DFT results

GGA-PBEsol gives trigonal GaAl₂As₃ (P3m1, no. 156) (remark: doubtful) an average electronic part of the relative permittivity of 11.04 and an orientationally averaged refractive index in the long-wavelength limit of 3.322.
GGA-PBE gives Li4HCl3 (Pm-3m) an average electronic part of the relative permittivity of 3.107, an orientationally averaged refractive index in the long-wavelength limit of 1.762 and a refractive index difference n_e − n_o of 0.000.
GGA-PBEsol predicts that cubic CdTe (under 3 GPa) (remark: doubtful) has an average electronic part of the relative permittivity of 9.035 and an orientationally averaged refractive index in the long-wavelength limit of 3.006. Experiment gives CdTe (F-43m) at ambient pressure an electronic permittivity of 7.2 (optical dielectric constant) and a refractive index of 2.67 (below the gap).
GGA-PBEsol predicts that HfO2 (P42/nmc) (+1% uniaxial strain along [001]) has an average electronic part of the relative permittivity of 5.113. In experiments on unstrained HfO2 (phase not stated), the electronic permittivity is 4 (from refractive index squared).
LDA predicts that cubic ordered Cs₀.₇₅K₀.₂₅H (Pm3̄m, no. 221) (remark: doubtful) has an average electronic part of the relative permittivity of 3.459 and an orientationally averaged refractive index in the long-wavelength limit of 1.860.
GGA-PBEsol gives trigonal BeCdZnTe₃ (P3m1, no. 156) (remark: doubtful) an average electronic part of the relative permittivity of 8.566 and an orientationally averaged refractive index in the long-wavelength limit of 2.927.
LDA predicts that rock-salt MgSe (Fm-3m) has an average electronic part of the relative permittivity of 6.739, an orientationally averaged refractive index in the long-wavelength limit of 2.596 and a refractive index difference n_e − n_o of 0.000. As measured, MgSe (Fm-3m) has an electronic permittivity of 5.95 (rock-salt) and a refractive index of 2.48 (halite type, at 589 nm).
LDA gives rock-salt CaS (under 1 GPa) an average electronic part of the relative permittivity of 5.442, an orientationally averaged refractive index in the long-wavelength limit of 2.333 and a refractive index difference n_e − n_o of 0.000.
GGA-PBEsol gives SnWO5 (Pm) (remark: doubtful) an average electronic part of the relative permittivity of 5.811.
GGA-PBEsol gives cubic Ba₄Se₃O (Pm3̄m, no. 221) an average electronic part of the relative permittivity of 5.413, an orientationally averaged refractive index in the long-wavelength limit of 2.326 and a refractive index difference n_e − n_o of 0.000.
GGA-PBEsol gives ZnSiN2 (P3m1) (remark: doubtful) an average electronic part of the relative permittivity of 5.977, a lattice thermal conductivity at 300 K, averaged over x, y and z of 64.02 W/m·K, a lattice thermal conductivity κ_⊥ (normal to c) at 300 K of 70.31 W/m·K, a κ_L along the c axis at 300 K of 51.45 W/m·K, an average lattice thermal conductivity of the isotopically pure crystal at 300 K of 74.15 W/m·K and an orientationally averaged refractive index in the long-wavelength limit of 2.445. Measurements on ZnSiN2 (Pna21) find a refractive index of 2.179 (film, at 676.4 nm, in the basal plane, TE min guided mode, assumed to be n_x).
GGA-PBE predicts that cubic ordered KI₀.₇₅Cl₀.₂₅ (Pm3̄m, no. 221) has an average electronic part of the relative permittivity of 2.663, an orientationally averaged refractive index in the long-wavelength limit of 1.632 and a refractive index difference n_e − n_o of 0.000.
GGA-PBEsol gives orthorhombic ordered Sc₀.₂₅In₀.₅Al₀.₂₅N (Cmmm, no. 65) (remark: doubtful) an average electronic part of the relative permittivity of 8.683 and an orientationally averaged refractive index in the long-wavelength limit of 2.947.
GGA-PBE gives Li4H3Cl (Pm-3m) an average electronic part of the relative permittivity of 3.594, an orientationally averaged refractive index in the long-wavelength limit of 1.896 and a refractive index difference n_e − n_o of 0.000.
GGA-PBEsol gives orthorhombic Al₃PN₂ (Cmc2₁, no. 36) an average electronic part of the relative permittivity of 6.873, a lattice thermal conductivity at 300 K, averaged over x, y and z of 55.30 W/m·K, an average lattice thermal conductivity of the isotopically pure crystal at 300 K of 55.32 W/m·K and an orientationally averaged refractive index in the long-wavelength limit of 2.622.
GGA-PBEsol predicts that tetragonal AlB₂N₂P (I4̄m2, no. 119) (remark: doubtful) has an average electronic part of the relative permittivity of 7.382 and an orientationally averaged refractive index in the long-wavelength limit of 2.717.
LDA predicts that diamond cubic Si (under 6 GPa) has an average electronic part of the relative permittivity of 13.17, an orientationally averaged refractive index in the long-wavelength limit of 3.630 and a refractive index difference n_e − n_o of 0.000. Experiment gives Si (Fd-3m) at ambient pressure an electronic permittivity of 11.7 (from n squared) and a refractive index of 3.5 (at 1300 nm).
GGA-PBEsol predicts that half-Heusler VCoSn (F-43m) (remark: doubtful) has an average electronic part of the relative permittivity of 31.25, a lattice thermal conductivity at 300 K, averaged over x, y and z of 17.02 W/m·K, an average lattice thermal conductivity of the isotopically pure crystal at 300 K of 17.61 W/m·K and an orientationally averaged refractive index in the long-wavelength limit of 5.590.
GGA-PBE predicts that zinc-blende BP (F4̄3m, no. 216) (biaxially strained by +1.5% in the (001) plane) has an average electronic part of the relative permittivity of 9.205, an orientationally averaged refractive index in the long-wavelength limit of 3.034 and a refractive index difference n_e − n_o of -0.056. Experimentally, unstrained BP (F-43m) has a refractive index of 3.3 (at 496 nm, 298 K, Brewster angle). Experimentally, unstrained BP (zincblende, F-43m) has an electronic permittivity of 8.6.
GGA-PBEsol gives tetragonal KTcS₄ (I4₁/a, no. 88) (remark: doubtful) an average electronic part of the relative permittivity of 9.574 and an orientationally averaged refractive index in the long-wavelength limit of 3.094.
GGA-PBE gives Li4I3Cl (Pm-3m) an average electronic part of the relative permittivity of 3.779, an orientationally averaged refractive index in the long-wavelength limit of 1.944 and a refractive index difference n_e − n_o of 0.000.
GGA-PBEsol predicts that hexagonal KSnP (P6₃mc, no. 186) (remark: doubtful) has an average electronic part of the relative permittivity of 9.210 and an orientationally averaged refractive index in the long-wavelength limit of 3.035.
GGA-PBEsol gives cubic SrTiO₃ (under 10 GPa) an average electronic part of the relative permittivity of 6.282, an orientationally averaged refractive index in the long-wavelength limit of 2.506 and a refractive index difference n_e − n_o of 0.000. Measurements on SrTiO3 (Pm-3m) at ambient pressure find an electronic permittivity of 6.2 (square of refractive index) and a refractive index of 2.409 (single crystal, at 589 nm, Verneuil boule). Measurements on SrTiO3 (phase not stated) at ambient pressure find a size of the birefringence of 0.001 (single crystal, 99% 18O-substituted, ferroelectric, approximate low-temperature maximum, zero field, rotating analyzer).
LDA predicts that cubic BaZrO₃ (Pm3̄m, no. 221) has an average electronic part of the relative permittivity of 4.930. When it is measured, the electronic permittivity is 4.
GGA-PBEsol gives rutile TiO₂ (uniaxial strain ε = +1% along [100]) an average electronic part of the relative permittivity of 7.949 and an orientationally averaged refractive index in the long-wavelength limit of 2.819. Experiment gives unstrained TiO2 (rutile, P42/mnm) an electronic permittivity of 7.37 (weighted mean over directions) and a refractive index of 2.6 (single crystal, at 1000 nm).
GGA-PBEsol predicts that trigonal Na₂PdC₂ (P3̄m1, no. 164) (remark: doubtful) has an average electronic part of the relative permittivity of 7.907 and an orientationally averaged refractive index in the long-wavelength limit of 2.812.
PBE+D3(BJ) gives rock-salt CsF an average electronic part of the relative permittivity of 2.333, an orientationally averaged refractive index in the long-wavelength limit of 1.528 and a refractive index difference n_e − n_o of 0.000. Measurements on CsF (Fm-3m) find an electronic permittivity of 2.16 (293 K) and a refractive index of 1.48 (at 390 nm).
GGA-PBEsol gives rock-salt CaSe (Fm-3m) an average electronic part of the relative permittivity of 5.841, a lattice thermal conductivity at 300 K, averaged over x, y and z of 14.96 W/m·K, an average lattice thermal conductivity of the isotopically pure crystal at 300 K of 16.28 W/m·K, an orientationally averaged refractive index in the long-wavelength limit of 2.417 and a refractive index difference n_e − n_o of 0.000. As measured, CaSe (Fm-3m) has an electronic permittivity of 5.04 (rock-salt) and a refractive index of 2.274 (B1, at 589 nm).